Q: What does DFT (r2SCAN) give for MgAgAuIn (space group F-43m)?
A: The V/N is 18.6 Å3/atom.

Q: What does DFT (LDA) give for AuAlSiO4 (space group I-4)?
A: The V/N is 13.0 Å3/atom.

Q: What does r2SCAN+U+rVV10 give for CsMgVBr6 (cesium magnesium vanadium bromide) (space group C2)?
A: The V/N is 35.2 Å3/atom.

Task: estimate the r2SCAN+rVV10 result for C18H16N2 (space group P21/c).
Answer: V/N 8.8 Å3/atom

Task: estimate the r2SCAN+rVV10 result for honeycomb sodium iridate.
Answer: V/N 11.1 Å3/atom

Q: What does PBEsol+D3 give for Mg3ZnTe4 (space group Cm)?
A: The V/N is 31.0 Å3/atom.

Task: estimate the DFT (LDA) result for C2Cl4N3P (space group Cmcm) (at 0.5 GPa).
Answer: V/N 16.4 Å3/atom

Task: estimate the PET-OMat-S (machine-learned potential) result for SrPb2Te2Se (space group Immm).
Answer: V/N 34.4 Å3/atom

Task: estimate the r2SCAN+U result for Ga2O3 (gallium(III) oxide) (space group I212121).
Answer: V/N 10.4 Å3/atom
As measured, Ga2O3 (C2/m) has a volume of 10.44 Å³/atom (273 K, diffraction).

Q: What does r2SCAN+rVV10 give for CS14 (space group R-3m) (at 8 GPa)?
A: The V/N is 19.2 Å3/atom.
As measured, CS14 (R-3m) at ambient pressure has a volume of 25.30 Å³/atom (diffraction).

Q: What does MEAM (force field) give for intermetallic Pd3Al (space group Pm-3m)?
A: The V/N is 14.0 Å3/atom.

Task: estimate the MEAM (force field) result for cubic aluminum nitride (space group F-43m) (at 12 GPa).
Answer: V/N 9.9 Å3/atom
Measurements on AlN (P63mc) at ambient pressure find a volume of 10.43 Å³/atom (diffraction).

Task: estimate the DFT (PBEsol) result for In3Al2As5 (space group R3m) (at 3 GPa).
Answer: V/N 24.8 Å3/atom

Task: estimate the r2SCAN+rVV10 result for Rb3Pb2US6 (rubidium lead uranium sulfide) (space group C2/m).
Answer: V/N 28.9 Å3/atom

Task: estimate the r2SCAN+rVV10 result for intermetallic CoNiAl2 (space group P4/mmm).
Answer: V/N 11.4 Å3/atom

Task: estimate the DFT (r2SCAN) result for intermetallic NiCu (space group P-6m2).
Answer: V/N 10.9 Å3/atom

Task: estimate the r2SCAN+U result for infinite-layer SrFeO2 (space group P4/mmm).
Answer: V/N 13.9 Å3/atom
When it is measured, the volume is 13.84 Å³/atom (diffraction).

Task: estimate the r2SCAN+rVV10 result for CrNbTe4 (chromium niobium telluride) (space group P2/m).
Answer: V/N 27.5 Å3/atom

Task: estimate the B3LYP result for Sr2InNbO6 (space group P21/c).
Answer: V/N 13.7 Å3/atom
In the lab, it shows a volume of 13.36 Å³/atom (diffraction).

Task: estimate the DFT (r2SCAN) result for La23Mg4Ni7 (space group P63mc).
Answer: V/N 29.9 Å3/atom

Task: estimate the MACE-MPA-0 (machine-learned potential) result for MgGdPd4In2 (space group R-3m).
Answer: V/N 18.6 Å3/atom

Task: estimate the DFT (r2SCAN) result for Y2Mn5Co12 (space group R-3m).
Answer: V/N 13.5 Å3/atom

Task: estimate the DFT (r2SCAN) result for Na2La14Ge7Te8 (space group R-3m).
Answer: V/N 32.8 Å3/atom

Task: estimate the DFT (r2SCAN) result for TiBi2FeO6 (titanium bismuth iron oxide) (space group R-3) (under biaxial strain of +1.5% in the (0001) plane).
Answer: V/N 12.7 Å3/atom